First-principles data

compound; space group; case; theory; remark; result; experiment
orthorhombic AgAuC2N2; #71; -; HSE06; -; calculated minimum vertical gap between the valence and conduction bands 2.46 eV; -
hcp Sc; #194; uniaxially strained by -3% along [0001]; r²SCAN; -; cell volume per atom 24.4 Å³/atom; unstrained Sc (P63/mmc): volume = 25.00 Å³/atom (diffraction)
CrSe2; -; sheet, two layers, parallel, Se over a deeper Se; rVV10; -; "N(E) within ~0.2 eV of EF 0.729 states/eV per atom; spin polarization near the Fermi level 75.97 %; maximum atom-resolved spin moment 2.365 μB; bilayer binding energy 0.511 J m-2"; -
orthorhombic CrMn2Cl6; #58; element: Cr; r²SCAN+U+V; -; "average U value from linear response theory with r²SCAN 5.58 eV; average intersite interaction V with the ligands from r2SCAN linear-response theory 0.34 eV"; -
orthorhombic HfSiO4; #65; -; GGA-PBEsol; -; ε(0) 21.8; HfSiO4 (amorphous): static permittivity = 11
cubic GaP; -; -; GGA-PBEsol; -; "Tr(κL)/3 at 300 K 102.7 W/m·K; directionally averaged lattice thermal conductivity at 300 K without isotope scattering 115.0 W/m·K"; thermal conductivity = 110 W/(m K) (zincblende, 298 K)
tetragonal AlGa2Co4Mn; #123; -; r²SCAN; -; "density ρ 8.19 g/cc; energy relative to the most stable decomposition products 9 meV per atom; E_coh per atom 4.21 eV/atom; electronic density of states at the Fermi level N(EF) 0.40 per eV per atom"; -
α-PbO2-type SnO2; #60; -; HSE06; -; calculated minimum vertical gap between the valence and conduction bands 3.13 eV; SnO2 (Pbcn): band gap = 3.74 eV (film, optical transmission)
GaBP2; R3m; +1.8% shear strain between [0001] and [1-100]; GGA-PBEsol; -; "nearest-neighbor distance averaged over all atoms 2.066 Å; shortest Ga–X distance (X in the first shell) 2.244 Å; longest Ga bond length in the first coordination shell 2.333 Å"; -
LiCaSb; P-62m; carriers: both; a calculation of masses (PBEsol's bands fitted to HSE06's, with spin-orbit coupling); -; "p-type Fermi surface complexity factor calculated with the HSE06 hybrid functional 1; assured valence-band Fermi surface complexity factor Nv*K* from HSE06 1; smallest HSE06 direct gap between the top two valence bands near the band edge 0.00 eV"; -
orthorhombic RuPo2; #60; -; r²SCAN+rVV10; -; enthalpy of formation -0.04 eV/atom; -
LaSF; P4/nmm; (001) surface; r²SCAN+D4; -; E_surf 0.70 J m-2; -
cubic CaN8; #229; -; r²SCAN, harmonic; -; "lowest Γ-point optical phonon frequency (r2SCAN, negative if imaginary) 83 cm⁻¹; highest Γ-point phonon frequency without LO-TO splitting (r2SCAN) 2230 cm⁻¹; lowest cell-doubling phonon frequency (r2SCAN, negative if imaginary) 37 cm⁻¹; phonon ω_min (r2SCAN, negative if imaginary, else 0) 0 cm⁻¹; ω_max (r2SCAN) 2230 cm⁻¹; r2SCAN phonon frequency averaged over all modes 491 cm⁻¹"; -
orthorhombic Mn9O8F2; #38; -; r²SCAN+U; -; total magnetic moment per atom 0.26 μB/atom; -
rutile-type IrO2; -; pressure: 6 GPa; GGA-PBE; -; N(E) within ~0.2 eV of EF 0.498 states/eV per atom; -
o-MnLiO2; -; -; r²SCAN+U; -; total magnetic moment per atom 0.00 μB/atom; -
TiVC2; P63/mmc; no spin; r²SCAN; -; cell volume per atom 9.5 Å³/atom; -
monoclinic S5Cl6O4; #5; -; r²SCAN+D4; -; "density ρ 2.19 g/cc; energy relative to the most stable decomposition products 166 meV per atom"; -
tetragonal TcSc2; #139; -; isotropic Eliashberg theory in PBEsol; -; isotropic Migdal–Eliashberg critical temperature 5.2 K; -
monoclinic Ni3CrB4; #6; -; r²SCAN; -; total magnetic moment per atom 0.06 μB/atom; -
InGa2P3; I-4m2; on the lattice of InAl2P3; r²SCAN; -; hole effective mass (harmonic mean over directions) 0.215 m0; -
CsFe2AuO5; Cmme; -; r²SCAN+U; -; "largest local moment 3.61 μB; magnetization 0.00 T; FM stabilisation energy against the most favourable competing order -326 meV per magnetic atom"; -
rocksalt CaSe; -; -; vdW-DF-C09; -; cell volume per atom 25.3 Å³/atom; -
orthorhombic NbOCl2; #31; -; r²SCAN+rVV10 with independent particles and HSE06's gap; -; "independent-particle electronic dielectric constant 5.17; maximum theoretical power conversion efficiency (PCE) of a solar absorber layer 500 nm thick 13.2 %; optical absorption coefficient α at 589 nm 1.30 per μm"; -
2H-MoTe2; -; -; rev-vdW-DF2; -; total magnetic moment per atom 0.00 μB/atom; -
tetragonal ScLiO2; #141; -; G0W0 from r²SCAN; -; calculated direct–fundamental quasiparticle gap difference (G₀W₀, electron–hole interaction neglected) 0.00 eV; -
monoclinic Li4Na3RbO4; #6; -; GGA-PBEsol; -; enthalpy of formation -1.46 eV/atom; -
cubic Pb3ScS4; #221; -; GGA-PBEsol; doubtful; N(E) within ~0.4 eV of EF 0.461 states/eV per atom; -
tetragonal ZrH2; -; uniaxially strained by -3.6% along [100]; GGA-PBEsol; -; "N(E) within ~0.2 eV of EF 0.270 states/eV per atom; ⟨vF⟩ 3.633 10⁵ m/s; Drude plasma energy ħω_p averaged over directions 3.594 eV; (ρλ)_avg over directions 17.16 10⁻¹⁶ Ω m²; total energy per atom referenced to zero strain 5.225 meV per atom; σ_uniaxial (tensile > 0) -3.811 GPa"; -
tetragonal TaW7; #115; -; r²SCAN; -; lowest zone-center optical phonon frequency (negative if imaginary) 102.9 cm⁻¹; -
B2 TiCo; Pm-3m; -; r²SCAN; -; "density ρ 6.65 g/cc; energy relative to the most stable decomposition products -90 meV per atom; E_coh per atom 5.11 eV/atom; electronic density of states at the Fermi level N(EF) 0.58 per eV per atom"; -
trigonal ReWTiScC4; #156; -; r²SCAN; -; "density ρ 10.16 g/cc; E_coh per atom 7.32 eV/atom; electronic density of states at the Fermi level N(EF) 0.15 per eV per atom"; -